{"compound": "Na2CuF4", "space_group": "P21/c", "method": "r²SCAN+U", "compression modulus [GPa]": 56, "expt.": "bulk modulus 46.1 GPa (neutron powder diffraction to 5 GPa)"}
{"compound": "spinel CdCr2S4", "space_group": "Fd-3m", "system": "at 300 K", "method": "r²SCAN", "median mean free path of heat-carrying phonons [nm]": 120, "median group velocity of heat-carrying phonons [km s⁻¹]": 2.7, "median τ of heat-carrying phonons [ps]": 41}
{"compound": "Hf6C2N3", "space_group": "P-31m", "method": "r²SCAN", "cell volume per atom [Å³/atom]": 13.0}
{"compound": "LaMnO6Sb", "space_group": "P312, no. 149", "system": "under biaxial strain of -3% in the (10-10) plane", "method": "r²SCAN", "lowest zone-center optical phonon frequency (negative if imaginary) [cm⁻¹]": 111.1}
{"compound": "β-H3RbSi", "method": "r²SCAN", "Rb-site Vzz [×10²¹ V/m²]": -1.56, "Rb-site field-gradient asymmetry parameter": 0.10, "Rb quadrupolar coupling constant CQ (absolute value) [MHz]": 5.05, "highest nuclear quadrupole resonance frequency of rubidium [MHz]": 2.53, "Si-site Vzz [×10²¹ V/m²]": -6.31, "Si-site field-gradient asymmetry parameter": 0.08}
{"compound": "AuGe3Pd4Sr2", "space_group": "P-4m2, no. 115", "method": "r²SCAN", "density of states at the Fermi level [per eV per atom]": 0.45}
{"compound": "Au3PtZr2", "space_group": "P4mm, no. 99", "system": "Mo-for-Zr substitution (next to 6 Au and 4 Pt), substitution level 1/8", "method": "optB88-vdW", "average DOS within approximately ±0.4 eV of the Fermi level [states/eV per atom]": 0.504, "spin polarization near EF [%]": 1.98, "net magnetic moment of the simulation cell (spin only) [μ_B]": 0.609, "maximum site-projected spin moment [μ_B]": 0.839}
{"compound": "NTiV2 (101)", "space_group": "P4/nmm, no. 129", "system": "terminated by TiV over N", "method": "r²SCAN", "sphere-integrated magnetisation of the outermost vanadium atoms [μ_B]": 1.61}
{"compound": "Mo2V5", "space_group": "R-3m, no. 166", "method": "PET-OMat-S (machine-learned potential)", "compression modulus [GPa]": 193}
{"compound": "Cu2O4Sr", "space_group": "I4_1/a, no. 88", "system": "C-for-O substitution, Δμ from equilibrium with the host's decomposition products", "method": "r²SCAN with HSE06 band edges", "remark": "further charges may be stable", "formation energy with the Fermi level at midgap [eV]": 5.94}
{"compound": "Co3O14P4Zn", "space_group": "P2_1/c, no. 14", "method": "r²SCAN+U", "ΔHf [eV atom⁻¹]": -2.12}
{"compound": "Ag5Al4Ca2", "space_group": "Fmmm, no. 69", "method": "r²SCAN", "interband ε2 at 0.5 eV": 104, "interband ε2 at 0.75 eV": 64, "interband ε2 at 1 eV": 40, "interband ε2 at 1.25 eV": 27, "interband ε2 at 1.5 eV": 20, "interband ε2 at 2 eV": 12}
{"compound": "InAl2PAs2", "space_group": "Imm2", "system": "at 1 GPa", "method": "GFN1-xTB (tight binding)", "cell volume per atom [Å³/atom]": 22.5}
{"compound": "Mg2Mn3TiS8", "space_group": "C2/m", "method": "r²SCAN", "Ti quadrupolar coupling constant CQ (absolute value) [MHz]": 13.6, "highest nuclear quadrupole resonance frequency of titanium [MHz]": 2.91}
{"compound": "Ca7Cu17O24", "space_group": "Pm", "method": "r²SCAN", "ΔE_hull [meV/atom]": 48, "atomisation energy per atom [eV atom⁻¹]": 4.56, "ρ_calc [g/cc]": 5.07}
{"compound": "Al4N2PSb", "space_group": "P-4m2, no. 115", "method": "r²SCAN-L", "average DOS within approximately ±0.2 eV of the Fermi level [states/eV per atom]": 0.209}
{"compound": "P-3m1 Ni2In3(10-10) on I41/a BaAu2O4(110)", "method": "r²SCAN+rVV10", "remark": "this method failed a lab check: work of separation", "work per unit area to separate the interface into two free surfaces [J m-2]": 2.61}
{"compound": "BO8P2RbZn", "space_group": "P-1, no. 2", "method": "r²SCAN shifted to the HSE06 gap", "E_onset (direct absorption, α = 1/μm) [eV]": 7.49, "calculated absorption onset relative to the band gap [eV]": 0.50, "E_onset (direct absorption, α = 10/μm) [eV]": 8.35, "direct absorption coefficient at 589 nm [per μm]": 0.00, "theoretical maximum power conversion efficiency of a 0.5 μm thick solar cell from direct absorption [%]": 0.0}
{"compound": "andalusite (Al2O5Si)", "system": "O vacancy defect, 4g site at (0.08, 0.14, 0)", "method": "r²SCAN with HSE06 band edges", "remark": "further charges may be stable", "free-to-bound emission linewidth at 300 K (hole capture in charge state +1) [eV]": 0.98}
{"compound": "CrCuFeS4", "space_group": "P4_122, no. 91", "method": "r²SCAN", "density of states at the Fermi level [per eV per atom]": 0.11}
{"compound": "Cr2NRh", "space_group": "R3m, no. 160", "method": "GGA-PBEsol", "C13 [GPa]": 217.0, "C33 [GPa]": 552.1, "C44 [GPa]": 132.8, "ν_VRH": 0.290, "isotropic aggregate VP [km s⁻¹]": 7.517, "speed of sound (shear waves, polycrystal) [km s⁻¹]": 4.089}
{"compound": "MoNb", "space_group": "Cmmm, no. 65", "method": "r²SCAN", "calculated bandgap energy [eV]": 0.00}
{"compound": "InPt4Sr", "space_group": "F-43m, no. 216", "system": "Al-for-In substitution, substitution level 1/4", "method": "DFT-LDA", "average DOS within approximately ±0.4 eV of the Fermi level [states/eV per atom]": 0.427}
{"compound": "AlCu5P", "space_group": "P4/mmm, no. 123", "method": "r²SCAN", "unscreened plasma energy of the conduction electrons [eV]": 6.46, "lowest plasmon energy [eV]": 16.76, "−ε1/ε2 at 633 nm": 0.38, "fraction of incident sunlight absorbed by an opaque specimen [%]": 35, "VLT (10 nm film) [%]": 34, "hyperbolic bandwidth [eV]": 0.00}
{"compound": "HfVSe3Te", "space_group": "Pm", "system": "on the lattice of HfTaSe3Te", "method": "rVV10", "average DOS within approximately ±0.4 eV of the Fermi level [states/eV per atom]": 0.556, "spin polarization near EF [%]": 67.54, "maximum site-projected spin moment [μ_B]": 1.391}
{"compound": "Ca3CuMg", "space_group": "P2_1/m, no. 11", "method": "r²SCAN", "hyperbolic bandwidth [eV]": 0.00, "⟨ε2^inter⟩ (800–2500 nm)": 30}
{"compound": "CuNiRh2", "space_group": "P4mm, no. 99", "method": "r²SCAN", "density of states at the Fermi level [per eV per atom]": 1.05}
{"compound": "NaCuThS3", "space_group": "Cmcm", "method": "r²SCAN", "bulk modulus divided by modulus of rigidity": 2.03, "speed of sound (longitudinal) [km s⁻¹]": 3.57, "shear wave velocity [km s⁻¹]": 1.95, "Debye velocity [km s⁻¹]": 2.17, "characteristic Debye temperature Θ [K]": 228, "minimum lattice contribution to the thermal conductivity [W/(m·K)]": 0.52}
{"compound": "BCrO4 (100)", "space_group": "I-4, no. 82", "system": "thickness t = 4.6 Å", "method": "r²SCAN+rVV10", "remark": "doubtful: it includes the strain energy of another functional's geometry", "E_surf [J m-2]": 0.66}
{"compound": "Pnma SrSnO3(010) on Pm-3m SrTiO3(100)", "method": "r²SCAN+rVV10 with HSE06 band edges", "remark": "this method missed its lab check", "VBM of SrSnO3 relative to SrTiO3 [eV]": -0.50, "CBM of SrSnO3 relative to SrTiO3 [eV]": -0.26}
{"compound": "Cs3La2PuSe6", "space_group": "C2/m, no. 12", "method": "r²SCAN+rVV10", "average partial charge on cesium by Bader partitioning [e]": 0.77, "average partial charge on lanthanum by Bader partitioning [e]": 1.86, "average partial charge on plutonium by Bader partitioning [e]": 1.76, "average partial charge on selenium by Bader partitioning [e]": -1.30}
{"compound": "IrCu6", "space_group": "R-3m", "method": "SevenNet-l3i5 (machine-learned potential)", "lowest zone-center optical phonon frequency (negative if imaginary) [cm⁻¹]": 36.97}